DFT results

CaF2-type PtGa2, -3% (110) biaxial strain
functional: PBE
remark: doubtful
energy relative to the unstrained structure: 13.90 meV atom⁻¹

CdSnTeO6 in P312
functional: an optimally tuned hybrid (PBE-based)
tuned short-range Hartree–Fock exchange fraction: 25.0 %
quadratic spread of the Wannier function used to tune the functional: 0.87 Å²

Be1 Ge1 Th1 in P63/mmc
functional: phonons alone in PBEsol, at 300 K
electron mean free path λ (300 K): 28.2 nm

rhombohedral yttrium oxide chloride
functional: an optimally tuned hybrid (PBE-based, with a spin-orbit correction)
calculated band gap indirectness (E_dir − E_g) from the optimally tuned hybrid: 0.54 eV

Al2 Cu1 in P-3m1
functional: PBEsol
cell volume per atom: 14.3 Å³ per atom
measured: Al2 Cu1 (I4/mcm): volume = 14.96 Å³/atom (diffraction)

Mn6PtAu2 in I4/mmm, double counting: fixed, kelvin: 600
functional: PBEsol+DMFT at 600 K with a fixed double counting, paramagnetic
E_g (DMFT, paramagnetic): 0.0 eV
max. long-lived local moment m_z (DMFT, PM phase): 3.7 μ_B
largest instantaneous local magnetic moment along one axis from DMFT: 3.87 μ_B

Na1 Sb1 Te2 in R-3m, temperature: 300, carriers: holes, doping: 19
functional: strained cells' stresses (r2SCAN+rVV10)
P-wave modulus (AMSET input): 60 GPa

Ni3 Pb2 Se2 in R-3m, fixed Ni3Pb2S2 cell
functional: LDA
electronic density of states near the Fermi level (within about 0.2 eV): 0.603 states/eV per atom

ZrMnCoRh in F-43m
functional: r2SCAN
ρ_calc: 8.41 g/cm³
atomisation energy per atom: 5.27 eV per atom
DOS at E_F: 0.40 per eV per atom

Li2CrHO2 in P-3m1
functional: r2SCAN
calculated energy band gap: 3.06 eV

barium monouranate in Pbcm
functional: r2SCAN
ρ_calc: 7.49 g/cm³
energy relative to the most stable decomposition products: -70 meV atom⁻¹
atomisation energy per atom: 6.59 eV per atom
measured: density = 7.56 g/cm³ (orthorhombic, 298 K)

cubic gallium monoarsenide, 1 GPa
functional: WC
calculated energy band gap: 0.43 eV
measured: GaAs (zincblende, F-43m) at ambient pressure: band gap = 1.4 eV

rubidium aluminate in I-42d
functional: r2SCAN+rVV10
ρ_calc: 3.93 g/cm³
energy relative to the most stable decomposition products: -153 meV atom⁻¹
atomisation energy per atom: 5.40 eV per atom

ferroselite (iron diselenide), -2% [001] uniaxial strain
functional: PBEsol
unit-cell parameter a: 4.764 angstrom
b-axis length: 5.705 angstrom
cell parameter along the c axis: 3.478 angstrom
ρ_calc: 7.510 g/cm³
average nearest-neighbour interatomic distance: 2.330 angstrom
shortest Se–neighbor distance in the first coordination shell: 2.330 angstrom
measured: FeSe2 (Pnnm): a = 4.8, b = 5.782, c = 3.583 Å (diffraction, on the paper's own axes); unstrained FeSe2 (ferroselite, Pnnm): density = 7.134 g/cm³ (298 K, X-ray cell volume)

Hf2 N3 Na1 in Immm
functional: r2SCAN
cell volume per atom: 11.9 Å³ per atom

Fe2 H3 Mn1 O10 Sn2 in Pmn21
functional: r2SCAN
ρ_calc: 5.47 g/cm³
energy relative to the most stable decomposition products: 58 meV atom⁻¹
atomisation energy per atom: 4.61 eV per atom